First-principles data

| Compound | Space group | Method | Remark | Result | measured |
|---|---|---|---|---|---|
| Ra2SrUO6 | No. 87 | HSE06 | - | calculated least direct gap 4.22 eV | - |
| BaMg2P2 | No. 139 | the learned potential PET-MAD, at its own relaxed structure and not DFT's | - | volume in a learned potential, at its own relaxed structure 24.16 Å³ per atom; formation energy in a learned potential, at its own relaxed structures -1.110 eV per atom; energy above rivals in a learned potential, at its own relaxed structures 34 meV per atom | - |
| SrBi2O6 | No. 162 | PBEsol | - | volume 16 Å³/atom | volume = 15.77 Å³/atom (diffraction) |
| LiCuO | No. 139 | an independent-particle absorption spectrum (r²SCAN, shifted to HSE06's gap) | by direct transitions alone, 0.67 eV above the indirect gap | photon energy at which absorption reaches 1 per μm 3.01 eV | - |